r2SCAN+U, quasi-harmonic to first order, at constant pressure, with the electrons' part, if any gives cubic Ni2SiO4 in Fd-3m a heat capacity at constant pressure at room temperature (r2SCAN+U) of 122.5 J/(mol K). Experiment gives it a heat capacity of 120.8 J/(mol K) (298.15 K, evaluated compilation).
r2SCAN+U, quasi-harmonic to first order, at constant pressure, with the electrons' part, if any gives monoclinic Ti2VO4 in C2/m a heat capacity at constant pressure at room temperature (r2SCAN+U) of 134.4 J/(mol K).
r2SCAN+U, quasi-harmonic to first order, at constant pressure, with the electrons' part, if any predicts that tetragonal GaMoO4 in I41md has a heat capacity at constant pressure at room temperature (r2SCAN+U) of 111.0 J/(mol K).
r2SCAN+U, quasi-harmonic to first order, at constant pressure, with the electrons' part, if any predicts that rocksalt NiO has a heat capacity at constant pressure at room temperature (r2SCAN+U) of 41.0 J/(mol K). In experiments on it, the heat capacity is 44.3 J/(mol K) (298 K).
r2SCAN+U, quasi-harmonic to first order, at constant pressure, with the electrons' part, if any gives hexagonal FeInO3 a heat capacity at constant pressure at room temperature (r2SCAN+U) of 98.5 J/(mol K).
r2SCAN+U, quasi-harmonic to first order, at constant pressure, with the electrons' part, if any gives LaCu3Cr4O12 in Im-3 a heat capacity at constant pressure at room temperature (r2SCAN+U) of 374 J/(mol K).
r2SCAN+U, quasi-harmonic to first order, at constant pressure, with the electrons' part, if any predicts that rhombohedral MgNiO2 in R-3m has a heat capacity at constant pressure at room temperature (r2SCAN+U) of 78.4 J/(mol K).
r2SCAN+U, quasi-harmonic to first order, at constant pressure, with the electrons' part, if any predicts that monoclinic Y4Cr2NbSbO14 in C2/m has a heat capacity at constant pressure at room temperature (r2SCAN+U) of 431 J/(mol K).